DFT results

At the PBEsol+DMFT level, Cr5Ir (P4/mmm) (-3% biaxial strain in the (100) plane, other dimensions held) shows an electronic specific-heat coefficient γ of 23.466 mJ/(mol K²).
At the r2SCAN meta-GGA level, In2Sn3S7 (P21/m) shows a molar heat capacity at constant volume at 50 K of 95 J/(mol K), a molar heat capacity at constant volume at 100 K of 186 J/(mol K), a molar heat capacity at constant volume at 200 K of 259 J/(mol K), a molar heat capacity at constant volume at 298 K of 280 J/(mol K), a molar heat capacity at constant volume at 600 K of 294 J/(mol K) and a molar heat capacity at constant volume at 1000 K of 298 J/(mol K).
At the r2SCAN, harmonic level, alpha-Zr5Si4 shows a S_vib(298 K, r2SCAN) of 231.3 J/(mol K), a maximum Γ-point phonon frequency ω_max (r²SCAN, no non-analytic term correction) of 401 cm⁻¹, a frequency of the most unstable phonon mode from r2SCAN (negative, or 0 if all modes are stable) of 0 cm⁻¹, a min ω_opt(Γ) (r2SCAN, < 0 if imaginary) of 85 cm⁻¹, a first moment of the normalized r2SCAN phonon density of states of 232 cm⁻¹ and a phonon zero-point energy computed with the r2SCAN functional of 43.2 meV/atom.
According to r2SCAN meta-GGA, Na3YbF7 (Cm) has an energy above the convex hull of 27 meV/atom, a cohesive energy Ec of 4.15 eV atom⁻¹, a total density of states (TDOS) at EF of 0.19 per eV per atom, a γ_band of 5.1 mJ/(mol K²), a crystal density of 4.09 g/cm³ and a formation energy E_f calculated with spin–orbit coupling (SOC) of -3.132 eV atom⁻¹.
At the r2SCAN meta-GGA level, SrAl2Si2 (P6_3/mmc) shows an energy above the convex hull of 22 meV/atom, a cohesive energy Ec of 4.00 eV atom⁻¹, a total density of states (TDOS) at EF of 0.11 per eV per atom, a γ_band of 1.30 mJ/(mol K²) and a crystal density of 2.90 g/cm³.
According to r2SCAN+rVV10, LaGaP (C2/m) has an energy above the convex hull of 92 meV/atom, a cohesive energy Ec of 4.74 eV atom⁻¹, a total density of states (TDOS) at EF of 0.26 per eV per atom, a γ_band of 1.86 mJ/(mol K²) and a crystal density of 5.35 g/cm³.
At the r2SCAN meta-GGA level, Pd7CuAg4 (P-3m1) shows an energy above the convex hull of 18 meV/atom, a cohesive energy Ec of 3.73 eV atom⁻¹, a total density of states (TDOS) at EF of 0.72 per eV per atom, a γ_band of 20.3 mJ/(mol K²) and a crystal density of 11.17 g/cm³.
According to GGA-PBEsol, lutetium monotelluride (LuTe) (P-6m2) has an entropy at 298.15 K of 89.76 J/(mol K).
At the r2SCAN, harmonic, at constant volume level, TiMoN2 (P6_3/mmc) shows a harmonic heat capacity CV at 298 K (r2SCAN) of 80.0 J/(mol K).
According to r2SCAN+U, Sr2CoPdO6 (P-1) has an energy above the convex hull of 71 meV/atom, a total density of states (TDOS) at EF of 0.76 per eV per atom, a γ_band of 17.9 mJ/(mol K²) and a crystal density of 6.05 g/cm³.
According to PBEsol+DMFT, Rb2PdPtO4 (Amm2) (-1.2% biaxial strain in the (100) plane) has an electronic specific-heat coefficient γ of 29.984 mJ/(mol K²).
According to PBEsol+DMFT, Zr8Cu2GaPd (P422) has an electronic specific-heat coefficient γ of 40.21 mJ/(mol K²).
At the r2SCAN meta-GGA level, Ta6NiRu (Pm-3) shows an energy above the convex hull of 72 meV/atom, a cohesive energy Ec of 7.52 eV atom⁻¹, a total density of states (TDOS) at EF of 0.63 per eV per atom, a γ_band of 11.92 mJ/(mol K²), a crystal density of 15.57 g/cm³ and a formation energy E_f calculated with spin–orbit coupling (SOC) of -0.188 eV atom⁻¹.
According to r2SCAN meta-GGA, MgBeSe2 (Cm) has a frequency of the lowest Γ-point optical mode (negative values denote imaginary frequencies) of 63.85 cm⁻¹, a mean linear thermal expansivity at 300 K of 6.708 ppm/°C, a heat-capacity-weighted average of the mode Grüneisen parameters at 300 K of 0.751, a CP(T = 300 K) of 87.00 J/(mol K) and an entropy at 298.15 K of 109.64 J/(mol K).
At the GGA-PBEsol level, zinc-blende gallium arsenide (GaAs) shows a mean linear thermal expansivity at 300 K of 6.073 ppm/°C, a heat-capacity-weighted average of the mode Grüneisen parameters at 300 K of 0.744, a CP(T = 300 K) of 46.70 J/(mol K) and an entropy at 298.15 K of 66.22 J/(mol K). In the lab, it shows a linear thermal expansion coefficient of 5.73 10⁻⁶/K (295 K), a Grüneisen parameter of 0.75 (high-temperature value, thermal expansion), a heat capacity of 50.6 J/(mol K) (zincblende, 300 K) and a standard entropy of 64.2 J/(mol K) (298 K).
At the r2SCAN meta-GGA level, Zr3SnC2 (P6_3/mmc) shows an energy above the convex hull of 0.0 meV/atom, a cohesive energy Ec of 6.88 eV atom⁻¹, a total density of states (TDOS) at EF of 0.28 per eV per atom, a γ_band of 4.02 mJ/(mol K²), a crystal density of 7.02 g/cm³ and a formation energy E_f calculated with spin–orbit coupling (SOC) of -0.952 eV atom⁻¹.
According to r2SCAN meta-GGA, Mn3Co3Ga2 (Pmmm) has an energy above the convex hull of 41 meV/atom, a cohesive energy Ec of 3.90 eV atom⁻¹, a total density of states (TDOS) at EF of 0.53 per eV per atom, a γ_band of 10.08 mJ/(mol K²) and a crystal density of 7.82 g/cm³.
At the PBEsol+DMFT level, Zr3NbTi2Ge4 (Amm2) (-0.8% biaxial strain in the (100) plane) shows an electronic specific-heat coefficient γ of 23.10 mJ/(mol K²).
According to r2SCAN meta-GGA, Sr2PdCuGa4 (Amm2) has an energy above the convex hull of 42 meV/atom, a cohesive energy Ec of 3.41 eV atom⁻¹, a total density of states (TDOS) at EF of 0.41 per eV per atom, a γ_band of 7.68 mJ/(mol K²) and a crystal density of 6.07 g/cm³.
At the r2SCAN meta-GGA level, LaNiZn (C2/m) shows an energy above the convex hull of 0.0 meV/atom, a cohesive energy Ec of 3.73 eV atom⁻¹, a total density of states (TDOS) at EF of 0.64 per eV per atom, a γ_band of 4.53 mJ/(mol K²) and a crystal density of 7.15 g/cm³.
At the r2SCAN+rVV10 level, MgAl2Se4 (R-3m) shows an equilibrium volume at 300 K of 24.19 Å3/atom, a density at 300 K of 3.87 g/cm³, a bulk modulus without zero-point or thermal effects of 34 GPa, a volumetric elastic modulus at 0 K of 32 GPa, a volumetric elastic modulus at 300 K of 30 GPa and a heat capacity at constant pressure (T = 300 K) of 159.6 J/(mol K).
According to r2SCAN+rVV10, AgSnTe2 (R-3m) has an energy above the convex hull of 0.0 meV/atom, a cohesive energy Ec of 3.12 eV atom⁻¹, a total density of states (TDOS) at EF of 0.22 per eV per atom, a γ_band of 2.08 mJ/(mol K²), a crystal density of 7.35 g/cm³ and a formation energy E_f calculated with spin–orbit coupling (SOC) of -0.199 eV atom⁻¹.
According to r2SCAN meta-GGA, SiGe (P-3m1) has a frequency of the lowest Γ-point optical mode (negative values denote imaginary frequencies) of 87.04 cm⁻¹, a mean linear thermal expansivity at 300 K of 4.090 ppm/°C, an α⊥c(300 K) of 3.930 ppm/°C, a c-axis coefficient of thermal expansion (CTE) at 300 K of 4.411 ppm/°C, a heat-capacity-weighted average of the mode Grüneisen parameters at 300 K of 0.623 and a CP(T = 300 K) of 43.00 J/(mol K).
At the r2SCAN meta-GGA level, La2Fe2O7 (Fd-3m) shows an energy above the convex hull of 97 meV/atom, a cohesive energy Ec of 5.83 eV atom⁻¹, a total density of states (TDOS) at EF of 0.10 per eV per atom, a γ_band of 2.6 mJ/(mol K²) and a crystal density of 6.03 g/cm³.